Computed values

monoclinic MgAu2 (C2/m) / r2SCAN meta-GGA / energy above hull 18 meV/atom / cohesive energy 3.31 eV/atom / states at Fermi level 0.29 per eV per atom / unenhanced Sommerfeld coefficient 2.04 mJ/(mol K²) / density 13.27 g/cm³ / formation energy with spin-orbit coupling -0.466 eV/atom
tetragonal EuFe2P2 (I4/mmm) / r2SCAN meta-GGA / energy above hull 0.0 meV/atom / cohesive energy 4.48 eV/atom / states at Fermi level 0.25 per eV per atom / unenhanced Sommerfeld coefficient 3.00 mJ/(mol K²) / density 6.52 g/cm³
orthorhombic TiW (Cmmm) / PBEsol+DMFT / electronic heat capacity coefficient γ 8.038 mJ/(mol K²)
cubic LaYZnIn (F-43m) / r2SCAN meta-GGA / energy above hull 57 meV/atom / cohesive energy 3.46 eV/atom / states at Fermi level 0.80 per eV per atom / unenhanced Sommerfeld coefficient 7.52 mJ/(mol K²) / density 6.27 g/cm³
monoclinic La6ScIn5 (P2/m) / r2SCAN meta-GGA / energy above hull 66 meV/atom / cohesive energy 3.82 eV/atom / states at Fermi level 0.80 per eV per atom / unenhanced Sommerfeld coefficient 22.7 mJ/(mol K²) / density 6.58 g/cm³
tetragonal TaCo6Cu (P4/mmm) / PBEsol+DMFT / electronic heat capacity coefficient γ 77.912 mJ/(mol K²)
cubic ScNbCo4 (F-43m), (110)-plane biaxial strain: +2%, cell clamped out of plane / PBEsol+DMFT / electronic heat capacity coefficient γ 27.084 mJ/(mol K²)
tetragonal SrGe2P2 (P4_2mc) / r2SCAN meta-GGA / vibrational entropy (50 K) 19.5 J/(mol K) / vibrational entropy (100 K) 57.0 J/(mol K) / vibrational entropy (200 K) 118.5 J/(mol K) / vibrational entropy (298 K) 162.0 J/(mol K) / vibrational entropy (600 K) 245.0 J/(mol K) / vibrational entropy (1000 K) 308.0 J/(mol K)
tetragonal LaSc2Co (P4/mmm) / r2SCAN meta-GGA / energy above hull 29 meV/atom / cohesive energy 4.30 eV/atom / states at Fermi level 0.86 per eV per atom / unenhanced Sommerfeld coefficient 8.16 mJ/(mol K²) / density 5.18 g/cm³
CrB-type NiB / r2SCAN meta-GGA / vibrational entropy (50 K) 1.0 J/(mol K) / vibrational entropy (100 K) 6.8 J/(mol K) / vibrational entropy (200 K) 21.2 J/(mol K) / vibrational entropy (298 K) 34.2 J/(mol K) / vibrational entropy (600 K) 63.6 J/(mol K) / vibrational entropy (1000 K) 87.8 J/(mol K); vs measured: standard entropy 30.13 J/(mol K) (298.15 K)
orthorhombic YBO2Te (Cmc2_1) / r2SCAN meta-GGA / vibrational entropy (50 K) 14.5 J/(mol K) / vibrational entropy (100 K) 43.0 J/(mol K) / vibrational entropy (200 K) 88.5 J/(mol K) / vibrational entropy (298 K) 121.0 J/(mol K) / vibrational entropy (600 K) 190.0 J/(mol K) / vibrational entropy (1000 K) 247.5 J/(mol K)
triclinic MnIn2F6 (P-1) / r2SCAN+U / vibrational entropy (50 K) 25.2 J/(mol K) / vibrational entropy (100 K) 79.2 J/(mol K) / vibrational entropy (200 K) 180.9 J/(mol K) / vibrational entropy (298 K) 256.5 J/(mol K) / vibrational entropy (600 K) 404.1 J/(mol K) / vibrational entropy (1000 K) 516.6 J/(mol K)
hexagonal Pr(OH)3 (P6_3/m) / r2SCAN meta-GGA / vibrational entropy (50 K) 7.0 J/(mol K) / vibrational entropy (100 K) 26.6 J/(mol K) / vibrational entropy (200 K) 72.8 J/(mol K) / vibrational entropy (298 K) 113.4 J/(mol K) / vibrational entropy (600 K) 203.0 J/(mol K) / vibrational entropy (1000 K) 276.5 J/(mol K); vs measured: standard entropy 131.7 J/(mol K) (298 K)
monoclinic Fe2Pt2Cu3 (C2/m) / r2SCAN meta-GGA / energy above hull 54 meV/atom / cohesive energy 4.77 eV/atom / states at Fermi level 0.47 per eV per atom / unenhanced Sommerfeld coefficient 7.70 mJ/(mol K²) / density 12.68 g/cm³ / formation energy with spin-orbit coupling -0.140 eV/atom
rhombohedral MoGa (R-3m) / PBEsol+DMFT / electronic heat capacity coefficient γ 3.212 mJ/(mol K²)
orthorhombic ordered Ta0.75Nb0.25 (Cmcm) / PBEsol+DMFT / electronic heat capacity coefficient γ 3.609 mJ/(mol K²)
ErRuGa3 (Pm-3m) / r2SCAN meta-GGA / energy above hull 0.0 meV/atom / states at Fermi level 0.31 per eV per atom / unenhanced Sommerfeld coefficient 3.65 mJ/(mol K²) / density 9.31 g/cm³
orthorhombic LaY3In2 (Pmc2_1) / r2SCAN meta-GGA / energy above hull 14 meV/atom / cohesive energy 4.00 eV/atom / states at Fermi level 0.75 per eV per atom / unenhanced Sommerfeld coefficient 10.68 mJ/(mol K²) / density 5.95 g/cm³
amorphous Mo-N-Ti (33 at.% N and 20 at.% Ti, balance Mo) / r2SCAN meta-GGA (remark: a learned potential made the glass) / vibrational entropy at 300 K 2.78 k_B per atom / zero-point energy 56.1 meV/atom
tetragonal SrPtAs (I4_1md) / r2SCAN meta-GGA / energy above hull 0.0 meV/atom / cohesive energy 4.61 eV/atom / states at Fermi level 0.36 per eV per atom / unenhanced Sommerfeld coefficient 2.55 mJ/(mol K²) / density 8.53 g/cm³ / formation energy with spin-orbit coupling -1.138 eV/atom; vs measured: SrPtAs (P63/mmc): Sommerfeld coefficient 7.32 mJ/(mol K²)
hexagonal La3AgSiSe7 (P6_3) / r2SCAN meta-GGA / vibrational entropy (50 K) 66 J/(mol K) / vibrational entropy (100 K) 184 J/(mol K) / vibrational entropy (200 K) 354 J/(mol K) / vibrational entropy (298 K) 464 J/(mol K) / vibrational entropy (600 K) 667 J/(mol K) / vibrational entropy (1000 K) 820 J/(mol K)
La3AuTe2 (C2/m) / r2SCAN+rVV10 / energy above hull 43 meV/atom / cohesive energy 5.06 eV/atom / states at Fermi level 0.89 per eV per atom / unenhanced Sommerfeld coefficient 12.60 mJ/(mol K²) / density 7.38 g/cm³ / formation energy with spin-orbit coupling -1.486 eV/atom
monoclinic Ta2NbCN2 (Pm) / PBEsol+DMFT / electronic heat capacity coefficient γ 3.174 mJ/(mol K²)
rhombohedral ordered Cd0.2Zn0.8Se (R3m) / r2SCAN meta-GGA / vibrational entropy (50 K) 11.0 J/(mol K) / vibrational entropy (100 K) 28.8 J/(mol K) / vibrational entropy (200 K) 56.8 J/(mol K) / vibrational entropy (298 K) 75.4 J/(mol K) / vibrational entropy (600 K) 109.2 J/(mol K) / vibrational entropy (1000 K) 134.6 J/(mol K)
monoclinic Y2IrGeSi (C2/m) / r2SCAN meta-GGA / energy above hull 25 meV/atom / cohesive energy 5.85 eV/atom / states at Fermi level 0.40 per eV per atom / unenhanced Sommerfeld coefficient 4.70 mJ/(mol K²) / density 7.82 g/cm³ / formation energy with spin-orbit coupling -1.064 eV/atom
TiPdGe (Pnma) / DFT (PBEsol) / lowest optical phonon at the zone centre (negative if imaginary) 86.99 cm⁻¹ / mean linear thermal expansion coefficient at 300 K 9.588 10⁻⁶/K / mean Grüneisen parameter at 300 K 1.888 / heat capacity at constant pressure at 300 K 71.52 J/(mol K) / entropy at 298.15 K 91.47 J/(mol K)
tetragonal Mn2FeNiN (P4/mmm) / r2SCAN meta-GGA / energy above hull 113 meV/atom / cohesive energy 4.37 eV/atom / states at Fermi level 0.34 per eV per atom / unenhanced Sommerfeld coefficient 4.00 mJ/(mol K²) / density 6.84 g/cm³
CoPt (P4/nmm) / PBEsol+DMFT / electronic heat capacity coefficient γ 42.80 mJ/(mol K²)
monoclinic RbNiSe2 (C2/c) / PBEsol+DMFT / electronic heat capacity coefficient γ 6.616 mJ/(mol K²)
Ni9In2Sn (P4/mmm) / r2SCAN meta-GGA / energy above hull 51 meV/atom / cohesive energy 4.23 eV/atom / states at Fermi level 0.77 per eV per atom / unenhanced Sommerfeld coefficient 21.7 mJ/(mol K²) / density 9.61 g/cm³ / formation energy with spin-orbit coupling -0.069 eV/atom
YSc4AlN6 (P-3m1) / DFT (PBEsol) / lowest optical phonon at the zone centre (negative if imaginary) 108.0 cm⁻¹ / mean linear thermal expansion coefficient at 300 K 8.607 10⁻⁶/K / mean Grüneisen parameter at 300 K 1.889 / heat capacity at constant pressure at 300 K 233.3 J/(mol K) / entropy at 298.15 K 202.2 J/(mol K)
tetragonal Y4Ru3Au (P4/mmm) / r2SCAN meta-GGA / energy above hull 5 meV/atom / cohesive energy 5.34 eV/atom / states at Fermi level 0.42 per eV per atom / unenhanced Sommerfeld coefficient 7.92 mJ/(mol K²) / density 8.72 g/cm³ / formation energy with spin-orbit coupling -0.497 eV/atom